First-principles data

## Mg5Zr3 [I4/mmm]
MACE-MPA-0 (machine-learned potential) results
volume: 22.4 Å³ per atom

## C12H9BBr6MoN4O2 [P-1]
r2SCAN+rVV10 results
volume: 14.6 Å³ per atom

## rutile germania [P42/mnm], Ga-Ga pair (Ga_Ge–Ga_Ge)
hybrid DFT (HSE06) results
remark: shallow levels aren't counted
highest stable charge: 0 e
lowest stable charge: -2 e

## Y4HfN5 [C2/m]
DFT (r2SCAN) results
volume: 13.9 Å³ per atom

## Ba2AgO3 [Immm]
DFT (r2SCAN) results
density: 6.55 g/cm³
energy above competing phases: -44 meV/atom
cohesive energy: 4.62 eV/atom

## ZnIn2GeO6 [P-6m2]
MACE-MPA-0 (machine-learned potential) results
volume: 12.5 Å³ per atom

## PdSe2O5 [C2/c]
r2SCAN+rVV10 results
electrons per atom (filled shells, Pd 4d): 8.5
band centre from the valence band top (filled shells, Pd 4d): -1.66 eV
electrons per atom (filled shells, Se 4p): 2.0
band centre from the valence band top (filled shells, Se 4p): -5.92 eV
electrons per atom (filled shells, O 2p): 4.7
band centre from the valence band top (filled shells, O 2p): -4.21 eV

## FeNi2Pt [P4/mmm]
DFT (r2SCAN) results
log moment slope with log volume: 0.41
hydrostatic bulk modulus: 220 GPa

## TiRhZn [P4mm]
DFT (r2SCAN) results
Neel temperature: 124 K
mean field temperature: 287 K
Curie Weiss temperature: 283 K
magnon bandwidth: 453 meV

## Zr4HfTaMo2C8 [C2/m], +2% biaxial strain in the (001) plane
DFT (PBEsol) results
volume: 12.0 Å³ per atom

## LiHo3Ge2O8F2 [C2/c], O-site vacancy, 8f lattice site located at 0.23, 0.41, 0.67
r2SCAN with HSE06 band edges results
remark: further charges may be stable
zero phonon line (hole capture at charge +1): 3.20 eV
relaxation energy (hole capture at charge +1): 2.21 eV
mean phonon energy (hole capture at charge +1): 40 meV
lower bound on the Huang Rhys factor (hole capture at charge +1): 55.0
classical barrier to nonradiative capture (hole capture at charge +1): 0.11 eV
emission peak if radiative (hole capture at charge +1): 0.99 eV

## lithium gallium sulfide [Pna21]
RPBE results
lattice constant a: 6.681 Å
lattice constant b: 8.039 Å
lattice constant c: 6.381 Å
expt.: a = 6.519, b = 7.872, c = 6.238 Å (diffraction, on the paper's own axes)

## (010) ordered Sr0.2Ca0.8Se surface [C2/m], terminated by SrCa4Se5 over SrCa4Se5, from the bulk band edges
r2SCAN+rVV10 results
surface electron affinity: 2.54 eV

## RaNb2Xe5F22 [Fmmm]
DFT (r2SCAN) results
formation energy: -2.10 eV per atom

## molybdenum oxytrichloride [P21/c]
r2SCAN+U+rVV10 and HSE06 results
highest polar longitudinal frequency: 1058 cm-1

## NaCu2TaSe4 [P-42m]
r2SCAN+rVV10 shifted to the HSE06 gap results
refractive index at long wavelengths: 2.30
electronic permittivity: 5.31
refractive index at 589 nm: 2.48
birefringence at long wavelengths: 0.210
birefringence at 589 nm: 0.277
onset of direct absorption at 1 per μm: 2.91 eV

## B27 hafnium monoboride
DFT (r2SCAN) results
remark: without LO-TO splitting
highest zone-center phonon: 644 cm⁻¹

## C30H18O6 [P-1]
r2SCAN + SOC results
valence spin splitting: 0.00 meV
valence spin splitting coefficient α: 0.00 eV Å
conduction spin splitting: 0.00 meV
conduction spin splitting coefficient α: 0.00 eV Å

## Zr4CAs2N [P-3m1]
DFT (r2SCAN) results
remark: metallic, and in good metals electrons carry most of the heat
bulk over shear modulus: 1.57
longitudinal sound speed: 6.81 km/s
transverse sound speed: 4.00 km/s
mean sound speed: 4.43 km/s
Debye temperature: 521 K
minimum lattice thermal conductivity: 1.3 W/(m K)

## PtSi(011) on CaMg2Sb2(10-11)
r2SCAN+rVV10 with HSE06 band edges results
remark: this method failed a lab check: a barrier's change between two metals on one substrate
electron barrier: 0.66 eV
hole barrier: 0.52 eV

## LaHfPt2Al [I-4m2]
DFT (r2SCAN) results
states at the Fermi level: 0.74 per eV per atom

## padmaite (BiPdSe)
DFT (r2SCAN) results
plasma energy: 2.9 eV
root mean square Fermi speed: 0.38 ×10⁶ m/s
states of both spins at Fermi level: 0.49 per eV per atom
electron phonon coupling lambda: 0.40
transport electron phonon coupling: 0.40
phonon energy below which half of the transport coupling lies: 13 meV

## molybdenum phosphide [P3m1], Zr-for-Mo substitution, 1 out of 18
AM05 results
density of states within about 0.4 eV of the Fermi level: 0.432 states/eV per atom

## NaTiF4 [Pbcn]
r2SCAN+U shifted to the HSE06 gap results
refractive index at 589 nm (along a): 1.46
refractive index at 589 nm (along b): 1.45
refractive index at 589 nm (along c): 1.50

## sodium hydride [Fm-3m], absolute temperature 300 K
DFT (r2SCAN) results
lattice thermal conductivity: 14 W/(m K)
isotopically pure lattice thermal conductivity: 14 W/(m K)
lattice thermal conductivity in 100 nm grains: 10 W/(m K)
lattice thermal diffusivity: 7.1 mm²/s
isochoric heat capacity: 2.02 MJ/(m³ K)
heat capacity weighted anharmonic linewidth percent of frequency: 4.0

## In8Ga6Sn [R-3], 119Sn Mössbauer spectrum
DFT (r2SCAN) results
isomer shift against CaSnO3 or SnO2 (Sn): 2.52 mm/s
quadrupole splitting (Sn): -0.03 mm/s

## barium digermanide [P6/mmm]
DFT (LDA) results
elastic constant C33: 72.44 GPa
elastic constant C44: 36.72 GPa
Poisson's ratio (Hill average): 0.346

## RbErSnTe3 [P21/m]
r2SCAN+rVV10 results
distance to the next valence band: 0.33 eV

## ZrSnO4 [I-4m2]
PBEsol on HSE06 bands + SOC results
electron mobility at 300 K (mean over directions): 151.5 cm²/(V s)
electron mobility at 300 K (in the basal plane): 157.0 cm²/(V s)
electron mobility at 300 K (along c): 140.3 cm²/(V s)

## NbMoPd [P4/nmm], -1% (001) biaxial strain
DFT (r2SCAN) results
lowest optical phonon at the zone centre (negative if imaginary): 105.6 cm⁻¹

## Hf2Mo [I4/mmm]
DFT (r2SCAN) results
interband ε2 (3 eV): 19
interband ε2 (5 eV): 11

## bixbyite In2O3 [Ia-3], Mo on In's site next to Si on In's site
hybrid DFT (HSE06) results
net spin moment (charge +4): 0 μB
net spin moment (charge +3): 1 μB
net spin moment (charge +2): 2 μB